Simulation summary

crystal, space group, case, method, result, experiment
hexagonal HoMgIn, "P-62m, no. 189", -, "a learned potential, at 300 K with vibrations, on a structure that the potential relaxed and DFT didn't", "finite-temperature volume V at 300 K (MLIP, vibrations included) 24.90 Å3/atom", -
cubic C, "Fd-3m, no. 227", +2.4% biaxial strain in the (001) plane, PBE, frequency of the lowest Γ-point optical mode (negative values denote imaginary frequencies) 1246 cm-1, -
tetragonal ZnBeSe2, "I-42d, no. 122", -, r²SCAN with spin-orbit coupling, "conduction-band-edge spin splitting calculated with r²SCAN 0.000 meV; αR (CBM, r2SCAN) 0.02 eV Å; valley splitting at the valence band maximum (r2SCAN) 0.000 meV", -
monoclinic FeTiO3, "C2/c, no. 15", -, r²SCAN+U, magnetic moment per atom 0.00 Bohr magnetons per atom, -
rhombohedral RbO3Cl, "R3m, no. 160", -, WC, hole eff. mass (directional harmonic avg.) 2.748 m0, -
trigonal PbHgS2, "P3m1, no. 156", -, HSE06+D3, theoretical Eg 1.33 eV, -
ReBe3, P63/mmc, -, PBE, calculated density 9.11 g/cc; cohesive energy 4.83 eV per atom; total DOS at the Fermi energy 0.44 per eV per atom, -
monoclinic RbGeCl3, "P2_1/m, no. 11", -, HSE06, magnetic moment per atom 0.00 Bohr magnetons per atom, -
hexagonal HgZnS2, "P6_3mc, no. 186", -, Stillinger-Weber (force field), frequency of the lowest Γ-point optical mode (negative values denote imaginary frequencies) 39.14 cm-1, -
monoclinic BiCdO2Br, "P2_1/m, no. 11", -, HSE06, theoretical Eg 3.66 eV, "BiCdO2Br (alloy, I4/mmm): band gap = 2.76 eV (nanostructure, diffuse reflectance)"
hexagonal BaCdGe, "P6_3/mmc, no. 194", -, r²SCAN, bulk modulus B 40 GPa, -
cubic Ag, "Fm-3m, no. 225", -, PBE, elastic stiffness constant C44 41.56 GPa; νH 0.362; longitudinal wave speed cL in a polycrystal 3.562 km s⁻¹; transverse acoustic velocity vT in polycrystalline form 1.655 km s⁻¹; elastic-constant Debye temperature TD 212.4 K, "C44 = 46.1 GPa (single crystal), Poisson's ratio = 0.366 (300 K), longitudinal speed of sound = 3.7 km/s (isotropic material), transverse speed of sound = 1.61 km/s (298 K), Debye temperature = 216 K (290 K, from elastic constants)"
BaThF6, Cm, -, r²SCAN, calculated density 6.72 g/cc; cohesive energy 6.03 eV per atom, BaThF6 (phase not stated): density = 6.7 g/cm³
W2GeSi, P-6m2, -, PBEsol, elastic-constant Debye temperature TD 403.6 K, -
orthorhombic Ba4Ti3O10, "Fmm2, no. 42", -, "r²SCAN, of the electrons alone, at long wavelengths", optical index n 2.234; birefringence 0.058, -
cubic LaB6, "Pm-3m, no. 221", +1% uniaxial strain along [001], PBEsol, electrical resistivity at 300 K 7.3 μΩ·cm, "unstrained LaB6 (simple cubic, CsCl-type, Pm-3m): resistivity = 15 μΩ cm (293 K)"
tetragonal SrPt4B4, "I4/m, no. 87", -, r²SCAN, calculated density 12.16 g/cc; total DOS at the Fermi energy 0.204 per eV per atom, -
hexagonal Cd2Bi, "P6/mmm, no. 191", on the lattice of In2Bi, PBE, theoretical Eg 0.00 eV, -
fcc Cu, -, at 3 GPa, PBEsol, electronic DOS in a window of about ±0.2 eV centered on the Fermi energy 0.293 states/eV per atom; Fermi-surface average of vF 11.01 10⁵ m/s; Hill shear modulus 62.50 GPa; VRH Young's modulus 168.0 GPa; elastic stiffness constant C11 221.7 GPa; elastic stiffness constant C12 158.5 GPa, "Cu (Fm-3m) at ambient pressure: shear modulus = 44 GPa (approximate), Young's modulus = 125 GPa (annealed); Cu (fcc, Fm-3m) at ambient pressure: C11 = 168 GPa (single crystal), C12 = 123 GPa (single crystal, 298 K)"
CsHg2, Imma, -, r²SCAN, width of the energy window where the principal components of Re ε differ in sign 0.00 eV; C*ab 18; L* 53; CIELAB a* 2; yellowness (b*) -18; lowest plasma energy ħω_p over all polarisations 2.49 eV, -
orthorhombic TlBi4O4Cl7, "C222_1, no. 20", (010) face, "HSE06, with the vacuum from r²SCAN", surface ionisation energy calculated with HSE06 8.23 eV; surface EA (HSE06) 5.48 eV, -
Ag2CdO4, I41/a, -, r²SCAN, enthalpy of formation -0.47 eV per atom, -
tetragonal CsLiHgS2, "I-4m2, no. 119", -, r²SCAN+rVV10, magnetic moment per atom 0.00 Bohr magnetons per atom, -
Li2CGe, P63/mmc, -, PBEsol, frequency of the lowest Γ-point optical mode (negative values denote imaginary frequencies) 31.53 cm-1, -